Computed values

Task: estimate the r2SCAN+SOC result for NbFeRuZn (I-4m2, tetragonal).
Answer: magnetocrystalline anisotropy constant -1.02 MJ/m³ and magnetocrystalline anisotropy (MCA) -0.36 meV per magnetic atom

Task: estimate the DFT-r2SCAN result for a dilute Cu solute in TaNiB2 (Pnma) (remark: it replaces Ni).
Answer: ΔH_soln (at solute saturation) 0.50 eV and volume change of the host lattice 1.0 Å³ per solute atom

As measured, LiBF4 (P3121) has a volume of 12.67 Å³/atom (200 K, diffraction).
Task: estimate the DFT (LDA) result for lithium fluoroborate (Cmcm, orthorhombic) (remark: doubtful: it relaxed to a cell whose proportions differ from the given one's by over 8%).
Answer: volume per atom 9 Å^3/atom

Task: estimate the DFT-HSE06 result for Na3Ba3As2Bi (P-62m) (at 3 GPa).
Answer: effective mass of electrons 0.26 m_e